Computed values

Rh$_3$SbTe [Pmc2$_1$] | r2SCAN | plasma frequency: 2.82 eV | root mean square (RMS) electron velocity on the Fermi surface: 3.45 ×10⁵ m/s | λ × ρ$_0$: 22.7 ×10⁻¹⁶ Ω m² | lowest plasma frequency ω$_p$: 1.87 eV | largest principal value of ω$_p$: 3.25 eV | electrical resistivity times electron mean free path (ρ·λ) for transport along the best axis: 17.3 ×10⁻¹⁶ Ω m²
CdSbO$_2$Cl (0 1 0) [P2$_1$/m], film thickness 12.0 Å | HISS+SOC | calculated energy gap: 4.0 eV
Al$_2$SbAs [P$\bar{4}$m2], 3/3 superlattice | r2SCAN | average lattice thermal conductivity at 300 K: 33.00 W/m·K | lattice thermal conductivity perpendicular to the c axis at 300 K: 39.09 W/m·K | lattice contribution to the c-axis thermal conductivity at 300 K: 20.80 W/m·K | average κ$_L$ at 300 K (isotopically pure): 33.62 W/m·K
GeBi2SeTe3 [R3m], +1.2% biaxial strain in the (11-20) plane | HISS | calculated energy gap: 0.4 eV
K$_2$RaSnPo$_4$ [I$\bar{4}$2m] | r2SCAN+rVV10 | E(VB) − E(VB−1): 0.21 eV
Si$_{0.71}$Y$_{0.2}$La$_{0.09}$O$_{1.09}$N$_{0.51}$ glass | r2SCAN+rVV10 (remark: a learned potential made the glass; this method failed its lab check; its conductivities tend to be low) | Allen-Feldman thermal conductivity at 100 K: 0.375 W/m·K | Allen-Feldman thermal conductivity at 150 K: 0.529 W/m·K | Allen-Feldman thermal conductivity at 200 K: 0.641 W/m·K | Allen-Feldman thermal conductivity at 250 K: 0.724 W/m·K | Allen-Feldman thermal conductivity at 400 K: 0.870 W/m·K | Allen-Feldman thermal conductivity at 500 K: 0.923 W/m·K
C14 TiZn$_2$ (11$\bar{2}$3) | r2SCAN | surface energy per unit area: 1.8 J/m2
Cd$_2$ZnS$_3$ [Imm2] | r2SCAN | bulk modulus: 66 GPa
Ti$_3$SiC$_2$ MAX phase | LAK | C$_{33}$: 385 GPa | C$_{44}$: 163 GPa | C$_{66}$: 147 GPa
TlAsO$_3$ [R$\bar{3}$] | r2SCAN | shear modulus: 23 GPa | E-modulus: 55 GPa
CsCl-type PdCu | HSE06 | cell volume per atom: 14 Å³ per atom; vs observed: volume 13.34 Å³/atom (diffraction)
cubic Ru₄CeP₁₂ [Im3̄, #204] | r2SCAN | electron DOS effective mass: 11 m₀ | effective density of states for electrons at T = 300 K: 8.8e+20 cm^-3 | ΔE to next CB (same spin): 0.00 eV | effective mass of holes: 0.83 m₀ | valence-band density-of-states effective mass: 1.0 m₀ | effective density of states at the valence band edge at 300 K: 2.6e+19 cm^-3
SrPd$_6$Ag$_6$ [Immm] | r2SCAN | Sr 4d PDOS at E$_F$ (states/eV/Sr atom): 0.19 | Pd 4d PDOS at E$_F$ (states/eV/Pd atom): 0.39 | Ag 4d PDOS at E$_F$ (states/eV/Ag atom): 0.039
Si$_{0.76}$Al$_{0.24}$O$_{1.46}$N$_{0.28}$ glass | r2SCAN+rVV10 (remark: a learned potential made the glass) | harmonic specific heat at 500 K: 0.977 J/g·K | harmonic specific heat at 600 K: 1.04 J/g·K
Na$_4$Au$_2$SbAs [Amm2], 121Sb Mössbauer resonance | r2SCAN | antimony isomer shift referenced to InSb: 1.04 mm/s | signed quadrupole coupling constant (QCC) of Sb: 5.67 mm/s | EFG V$_{zz}$ (Sb): -12.9 ×10²¹ V/m² | EFG asymmetry (Sb): 0.37
Ca$_2$AgZn$_3$Al$_4$ [P$\bar{4}$m2] | r2SCAN | C11: 109 GPa | C12: 31.3 GPa | C13: 52.8 GPa | C33: 108 GPa | C44: 37.1 GPa | C66: 36.1 GPa